r²SCAN+rVV10 run on Au1 P10 (space group #2), (100)-oriented surface, terminated by 2 P over 2 P and AuP finished: surface energy = 0.30 J/m2
r²SCAN+U run on Rb4Ac3PuO8 (space group R-3m) finished: electrons per atom (filled shells, Pu 6d) = 1.2, band centre from the valence band top (filled shells, Pu 6d) = -3.51 eV, electrons per atom (filled shells, Pu 5f) = 5.2, band centre from the valence band top (filled shells, Pu 5f) = -0.56 eV, electrons per atom (filled shells, O 2p) = 4.9, band centre from the valence band top (filled shells, O 2p) = -3.10 eV
r²SCAN+rVV10 run on tetragonal Ni3P(110)/face-centered cubic Au(100) interface finished: work of separation = 2.55 J/m², shortest distance across = 2.55 Å, contact potential = -0.33 eV
DFT-r2SCAN run on Ag3 O4 Ru1 (space group #2) finished: volume = 13.2 Å³/atom; vs measured: Ag3 O4 Ru1 (P4122): volume = 13.28 Å³/atom (293 K, diffraction)
r²SCAN+rVV10 run on Au2 Ir1 Sr8 (space group #12) finished: electrons per atom (filled shells, Ir 5d) = 8.9, band centre from the Fermi level (filled shells, Ir 5d) = -1.76 eV, electrons per atom (filled shells, Au 5d) = 9.9, band centre from the Fermi level (filled shells, Au 5d) = -4.86 eV
DFT-r2SCAN run on TmCr4Al8 (space group I4/mmm) finished: volume = 16.1 Å³/atom
DFT-HSE06 run on double perovskite La2CuIrO6 (space group P-1) finished: calculated band gap = 0.83 eV
DFT-r2SCAN run on GaAl3Sb4 (space group R3m) finished: lowest optical phonon at the zone centre (negative if imaginary) = 41.73 cm⁻¹, mean lattice thermal conductivity at 300 K = 39.61 W/(m K), lattice thermal conductivity across the c axis at 300 K = 43.31 W/(m K), mean lattice thermal conductivity at 300 K with a single isotope of each element = 40.61 W/(m K)